Simulation summary

Compound & Symmetry & Case & Theory & Remark & Result & observed \\
\hline
Na₅CuO₂S & P4/mmm, No. 123 & - & r²SCAN & - & mean atomic volume 18.4 Å^3/atom & volume = 18.84 Å³/atom (diffraction) \\
delafossite ScCuO₂ & R-3m, No. 166 & rhodium-for-scandium substitution, 1 out of 7 & HSE06 & - & a 3.194 Å; unit cell dimension c 17.10 Å; average bond length at the dopant site (6 nearest neighbors) 2.070 Å; volume change per atom -1.499 % & - \\
Ca-Pd compound Ca₂Pd₁₇ & R-3m, No. 166 & - & r²SCAN & - & computed Eg 0.00 eV & - \\
indium gallium zinc oxide & P2/m, No. 10 & zinc vacancy defect neighboring a lithium-for-zinc substitution, compositionally ordered alloy & r²SCAN & - & complex binding energy ((Li_Zn-v_Zn)²⁻ from Li_Zn⁻ + v_Zn⁻, positive means attraction) -0.33 eV; complex binding energy ((Li_Zn-v_Zn)³⁻ from Li_Zn⁻ + v_Zn²⁻, positive means attraction) -0.76 eV & - \\
SrLu2O4 & Fd-3m & - & r²SCAN & - & effective longitudinal optical phonon frequency 64 meV & - \\
Ga₃BN₄ & P1, No. 1 & - & r²SCAN & - & mean atomic volume 10.4 Å^3/atom & - \\
rippite (KNbSi₂O₇) & - & - & r²SCAN & - & elastic stiffness constant C11 267 GPa; elastic stiffness constant C12 122 GPa; elastic stiffness constant C13 50.5 GPa; elastic stiffness constant C33 113 GPa; elastic stiffness constant C44 46.1 GPa; elastic stiffness constant C66 75.8 GPa & - \\
MnRh2Ir5 & I4/mmm & - & r²SCAN & metallic, and in good metals electrons carry most of the heat & Pugh ratio (K/G) 1.68; longitudinal sound velocity 5.49 km/s; transverse acoustic velocity 3.16 km/s; Debye velocity 3.51 km/s; θD 434 K; minimum lattice contribution to the thermal conductivity 1.1 W/(m·K) & - \\
NbO₂I & Pnma, No. 62 & for T = 300 K & r2SCAN+rVV10 & - & median group speed of heat-carrying modes in the direction of best heat conduction 2.3 km/s; median lifetime of phonons carrying heat along the best-conducting direction 14 ps & - \\
Cd₃Se₂Te & P3m1, No. 156 & - & HSE06 & - & mean atomic volume 31.0 Å^3/atom & - \\
melilite-type Eu₂MnSi₂O₇ & - & - & PBEsol+U & - & largest thickness-shear coupling k² 0.2 %; thin-film piezo coefficient e31f (max.) 0.14 C/m2; highest figure of merit for piezoelectric energy harvesting 0.26 GPa & - \\
Mn₃Sb(PO₄)₄ & Cm, No. 8 & - & r2SCAN+U & - & crystallographic density Dx 3.78 g/cm^3 & - \\
Ti-Rh compound TiRh & P4/mmm, No. 123 & - & the RPA on formation and cohesion (on r2SCAN's orbitals) & from hcp Ti & energy of formation from the elements within the RPA -0.74 eV/atom & TiRh (phase not stated): formation enthalpy = -143 kJ/mol (calorimetry at 1400 K, high-temperature mixing calorimetry) \\
hafnium titanium molybdenum selenide (HfTi₃MoSe₁₀) & P3m1, No. 156 & - & PBEsol+DMFT & - & maximum long-time d-shell magnetic moment in the paramagnetic phase 0.244 μ_B; largest unscreened (instantaneous) d-shell local moment 1.877 μ_B; quasiparticle mass enhancement factor m*/mb 1.125 & - \\
NiVSe2 & P21/c & - & r2SCAN+rVV10 & - & Néel temperature 109 K; T_MFA 213 K; TCW 99 K; magnon bandwidth 204 meV; maximum spin wave speed c_max 25 km/s & - \\
neodymium iridium germanide (NdIrGe₂) & Immm, No. 71 & - & r²SCAN & - & average Nd Bader charge 1.59 e; average Ir Bader charge -1.28 e; average Ge Bader charge -0.15 e & - \\
Ti-Cr-Mo compound TiCrMo & Imma, No. 74 & - & MS-B86bl & - & enthalpy of formation 0.03 eV/atom & - \\
Th-Cu-Ga compound Th₂Cu₇Ga₃ & P2/m, No. 10 & - & r²SCAN & - & computed Eg 0.00 eV & - \\
Zn-Bi compound ZnBi₂ & P4₁2₁2, No. 92 & - & r²SCAN & - & mean atomic volume 35.1 Å^3/atom & - \\
Nb-V-Fe compound NbVFe & Imma, No. 74 & - & r²SCAN & - & mean atomic volume 13.7 Å^3/atom & - \\
sodium praseodymium erbium selenide (Na₂PrErSe₄) & P2/m, No. 10 & - & HSE06 & 4f levels left out & computed Eg 2.52 eV & - \\
cadmium plutonium oxide (CdPu₄O₁₂) & C2/m, No. 12 & - & r2SCAN+U & - & magnetic moment 0.59 μ_B/atom & - \\
rock salt-type MgO (110)–Pd (111) interface & - & - & r2SCAN+rVV10 with HSE06 band edges & - & Ec − EF at the interface 3.53 eV & - \\
titanium & P6/mmm, No. 191 & - & PBEsol & - & minimum optical phonon frequency ω_min at the Γ point (imaginary modes negative) 139.1 cm^-1; basal-plane ρe-ph at 300 K 50.60 uOhm cm; phonon-limited electrical resistivity ρc at 300 K 49.26 uOhm cm; electron-phonon coupling constant λ 0.463; electronic mean free path at T = 300 K 3.173 nm & Ti (P63/mmc): resistivity = 48 μΩ cm (single crystal, along c, 273 K), electron–phonon coupling constant = 0.38 (by McMillan's formula, from Tc and Debye temperature, mu* = 0.13); Ti (hexagonal, P63/mmc): resistivity = 45.4 μΩ cm (single crystal, in the basal plane, 298 K) \\